DFT results

1. NpNa₄S₅ [I4/m]: HSE computed band gap 1.53 eV
2. GaNiSc₄ [P2₁/m]: r²SCAN computed band gap 0.00 eV
3. Bi₂In₂CuAg [F222], (110) surface, slab thickness = 9.7 Å: BEEF-vdW computed band gap 0.00 eV
4. MoZr₃Si₂ [Fmm2]: PBEsol+DMFT computed band gap 0.00 eV
5. Ge₂TeO₆ [P31m]: HSE computed band gap 3.17 eV
6. MnCsS₂ [C2/c]: HSE computed band gap 1.21 eV
7. KHS [P1]: GAM computed band gap 1.59 eV
8. IrAs₁.₅P₁.₅ [Im3̄], disordered solid solution: HSE computed band gap 0.78 eV
9. OsRuFe2P8 [C2/m], +1% uniaxial strain along [001]: HSE computed band gap 1.29 eV
10. cubic perovskite TaLiO₃: HSE computed band gap 3.83 eV; vs experiment: TaLiO3 (R3c): band gap = 4.71 eV (UV absorption edge)
11. V₃Ca₅O₁₃ [P6₃/m]: HSE computed band gap 3.42 eV
12. MgY₂Se₄ [I4̄2d]: r²SCAN computed band gap 2.14 eV
13. BaCu2In [P63/mmc]: DFT-LDA computed band gap 0.00 eV
14. Au₆Sr₂Si [Fm3̄m]: HSE computed band gap 0.00 eV
15. TiCs₂F₄Cl₂ [C2/m], at p = 2 GPa: HSE computed band gap 4.84 eV
16. PaTl₂Br₆ [P2₁/c]: HSE computed band gap 3.23 eV
17. ScBiSe [P4/nmm]: HSE computed band gap 0.00 eV
18. ordered Sr₀.₅Ca₀.₅I₂ [P2/m]: HSE06+D3 computed band gap 4.70 eV
19. zinc-blende GaN [F4̄3m]: HSEsol computed band gap 2.94 eV; vs experiment: band gap = 3.3 eV (cubic)
20. CdCa₃Br₆Cl₂ [C2/m]: HSE computed band gap 4.50 eV
21. Pt₂Pd₅Cr [Pbam]: r²SCAN computed band gap 0.00 eV
22. ordered PbS₀.₂₅Te₀.₇₅ [C2/m]: HSE computed band gap 1.12 eV
23. Sr2ZnMoN4 [Pmmn]: r²SCAN computed band gap 1.71 eV
24. GaPdCaSr [Amm2]: r²SCAN computed band gap 0.00 eV
25. VMn₂NaF₈ [Cmmm]: r2SCAN+U computed band gap 1.89 eV
26. UAcLiO₅ [C2/c]: HSE computed band gap 3.77 eV
27. BeZnO₂ [Pna2₁]: HSE computed band gap 4.77 eV
28. Cu3TaS3Te [R3m]: GGA-PBEsol computed band gap 1.53 eV
29. Sn₄CdTe₅ [I4], (100) surface, slab thickness = 9.8 Å: r²SCAN computed band gap 0.22 eV
30. Ca3Mg3La4 [P2/m]: HSE computed band gap 0.00 eV
31. NiCs₂O₃ [Cmcm]: r²SCAN computed band gap 0.23 eV
32. FeRu3Ga12 [Amm2], +2.4% biaxial strain in the (001) plane: evGW0@r2SCAN computed band gap 0.35 eV